Calculated properties

| formula | space group | case | method | result | expt. |
|---|---|---|---|---|---|
| C6H5NO5S | P-1 | - | r2SCAN+rVV10 | distance to the next valence band 0.00 eV | - |
| Rh2Hf2Sc | Cmcm | - | r2SCAN | resistivity times mean free path along worst axis 47.4 ×10⁻¹⁶ Ω m² | - |
| PtLa3Te2 | I4/mmm | - | r2SCAN+rVV10 | absorption of a small sphere in water (400 to 700 nm) 7.6 μm²/μm³; absorption of a small sphere in water (700 to 1350 nm) 14 μm²/μm³ | - |
| C14H14AgClN4O4 | P-1 | - | r2SCAN+rVV10 | electrons per atom (filled shells, N 2p) 3.3; band centre from the valence band top (filled shells, N 2p) -5.32 eV; electrons per atom (filled shells, H 1s) 0.7; band centre from the valence band top (filled shells, H 1s) -6.40 eV; electrons per atom (filled shells, Cl 3p) 1.4; band centre from the valence band top (filled shells, Cl 3p) -8.52 eV | - |
| Zn3Ni4Mn | R-3m | - | r2SCAN | nearest neighbours (Ni–Zn) 2.46 Å; nearest neighbours (Mn–Ni) 2.49 Å | - |
| gadolinium aluminate perovskite | Pnma | - | PBE+D3 | volume 10.4 Å³ per atom | volume 10.38 Å³/atom (295 K, diffraction) |
| ZrHg3Se2Cl6 | P21/c | - | r2SCAN+rVV10 | elastic constant (C11) 35.7 GPa; elastic constant (C12) 20.4 GPa; elastic constant (C13) 16.2 GPa; elastic constant (C22) 36.4 GPa; elastic constant (C23) 17.6 GPa; elastic constant (C33) 45.3 GPa | - |
| Ru3Mo | P63/mmc | (0001) facet, top layer Ru3Mo, then Ru3Mo | r2SCAN | surface energy 2.54 J/m² | - |
| AuPrGe | P63mc | - | r2SCAN | electrons per atom (filled shells, Pr 5d) 2.1; band centre from the Fermi level (filled shells, Pr 5d) -2.85 eV; electrons per atom (filled shells, Au 5d) 9.5; band centre from the Fermi level (filled shells, Au 5d) -5.36 eV; electrons per atom (filled shells, Ge 4s) 1.5; band centre from the Fermi level (filled shells, Ge 4s) -8.90 eV | - |
| Ca4LiB3N6 | Im-3m | calculated at 600 K | r2SCAN | cubic forces at classical thermal displacements percent of harmonic 23 | - |
| K3Sc3NpTe8 | R-3m | - | r2SCAN+rVV10 | electron effective mass 3.50 electron masses | - |
| trigonal Sm2O2S (01-11) with a cubic NaCl (100) overlayer | - | - | r2SCAN+rVV10 | work of separation 0.646 J/m²; shortest distance across 2.34 Å; interface dipole -0.606 eV | - |